Measurements on Ni2Pu (Fd-3m) find a volume of 15.29 Å³/atom (diffraction). According to DFT (PBE), cubic Laves phase Ni2Pu has a volume of 15 A^3/atom.
According to r2SCAN+rVV10, Pb2Sr5S2I10 [P3m1, trigonal] has a density of 4.76 g/cm^3 and an energy of cohesion of 3.57 eV atom⁻¹.
Measurements on unstrained CaF2 (Fm-3m) find a volume of 13.58 Å³/atom (diffraction). According to PET-OMat-S (machine-learned potential), α-CaF2 (-1.5% isotropic strain within the (001) plane) has a volume of 14 A^3/atom.
At the HSE06 hybrid DFT level, the cesium rubidium lead bromide CsRbPb2Br6 [Pm, monoclinic] shows a calculated lowest direct bandgap of 2.59 eV.
When KF (Fm-3m) is measured, the formation enthalpy is -567 kJ/mol (298.15 K, National Bureau of Standards evaluated thermochemical data). At the HSE06 hybrid DFT level, B2 KF shows a formation enthalpy of -2.7 eV atom⁻¹.
At the r2SCAN meta-GGA level, the sodium lithium zinc chloride Na3Li4Zn3Cl13 [P63, hexagonal] shows an optical dielectric constant of 2.53, a frequency of the lowest Γ-point optical mode of 35 1/cm, a highest optical phonon frequency for q → 0 including the nonanalytic term of 442 1/cm and a mean wavenumber of the polar vibrational modes of 106 1/cm.
At the r2SCAN+rVV10 level, the cesium zinc chloride CsZn2Cl5 [P31m, trigonal] shows a formation enthalpy of -1.7 eV atom⁻¹.
At the r2SCAN meta-GGA level, the indium gallium aluminum oxide InGaAl2O6 [Cm, monoclinic] (-2% isotropic strain within the (010) plane) shows a strain-induced change in total energy of 9.548 meV per atom and a direction-averaged in-plane stress σip (positive for tension) of -7.120 GPa.
At the DFT (PBE) level, the calcium oxide CaO (+3% [001] uniaxial strain) shows a strain-induced change in total energy of 6.088 meV per atom and a uniaxial normal stress (compression negative) of 4.297 GPa.
Experiment gives Hg2SnSe4 (I-4) a density of 7.13 g/cm³ (thiogallate (defect chalcopyrite), calculated from lattice parameters, X-ray). According to r2SCAN+rVV10, the mercury tin selenide Hg2SnSe4 [I-4, tetragonal] has a density of 7.05 g/cm^3, an E_hull (compound itself excluded from the hull) of 12 meV per atom and an energy of cohesion of 2.57 eV atom⁻¹.
According to DFT (PBEsol), D022 Ga3Nb has a Debye temperature from elastic constants of 458.8 K.
At the r2SCAN+rVV10 with independent particles and HSE06's gap level, the scandium molybdenum oxide Sc2MoO6 [P-31m, trigonal] shows an ε∞ (IPA) of 6.16, a νd of 9.9, a difference in optical absorption threshold between polarizations of 0.51 eV, a photovoltaic efficiency limit for an absorber thickness of 500 nm of 4.2 % and an abs. coeff. (589 nm) of 0.00 per μm.
At the r2SCAN+rVV10 with independent particles and r2SCAN+rVV10's gap, where absorption reaches 1 per μm level, LiAsSe2 [Cc, monoclinic] (remark: by direct transitions alone, 0.15 eV above the indirect gap) shows a photon energy at which the absorption coefficient reaches 1 μm⁻¹ of 0.93 eV.
At the r2SCAN+rVV10 level, Ti2Sn [P63/mmc] (remark: the magnetic order is undecided) shows a highest magnetic moment on any atom of 0.08 μB, a magnetization of 0.01 T, an absolute spin polarisation at the Fermi level of 3 % and an energy advantage of parallel spin alignment over the best alternative arrangement of 0.0 meV per magnetic atom.
At the PBE+U level, the cesium manganese fluoride CsMn2F6 [Imma, orthorhombic] shows a density of 3.75 g/cm^3.
At the r2SCAN meta-GGA level, Nb2Lu4K2Rb2O13 [C2/c, monoclinic] shows a calculated lowest direct bandgap of 4.23 eV.
According to r2SCAN+rVV10, KLiPdSb2 [Cmcm] has a density of 5.11 g/cm^3, an E_hull (compound itself excluded from the hull) of 49 meV per atom and an energy of cohesion of 3.05 eV atom⁻¹.
At the r2SCAN meta-GGA level, CSi3 [R3m, rhombohedral] shows a formation enthalpy of 0.3 eV atom⁻¹.
According to r2SCAN+rVV10, Hg2NaO2I [P6222, hexagonal] has a density of 7.62 g/cm^3, an E_hull (compound itself excluded from the hull) of -36 meV per atom and an energy of cohesion of 2.47 eV atom⁻¹.
According to MACE-MPA-0 (machine-learned potential), the titanium niobium carbide TiNbC [R3m, rhombohedral] has a C11 of 325.8 GPa, a C12 of 141.2 GPa, a C13 of 86.13 GPa, a C33 of 235.7 GPa and a C44 of 1.37 GPa.
At the MACE-MPA-0 (machine-learned potential) level, LiPN2 [I-42d, tetragonal] (uniaxial ε_[100] = +2%, ε⊥ = 0) shows a strain-induced change in total energy of 2.951 meV per atom and a uniaxial normal stress (compression negative) of 4.952 GPa.
Experiment gives unstrained NbSiAs (P4/nmm) a volume of 16.04 Å³/atom (diffraction). At the DFT (PBE) level, NbSiAs [P4/nmm, tetragonal] (-2% isotropic strain within the (001) plane) shows a volume of 16 A^3/atom.
According to r2SCAN, from the Fermi surface, CaCu [Cmcm] has a ⟨ħω_p⟩ of 5.00 eV.
According to PBEsol+DMFT at 600 K with a fixed double counting, the W-Mn-Be compound WMnBe [Cmcm, orthorhombic] (double counting: fixed, kelvin: 600) has a DMFT magnetic-ion character of the band-edge states (lesser of the two edge values, 0 if there is no gap or a broad band defines it) of 0.0 % and an average long-lived magnetic moment of the Mn atoms from DMFT of 0.5 μB.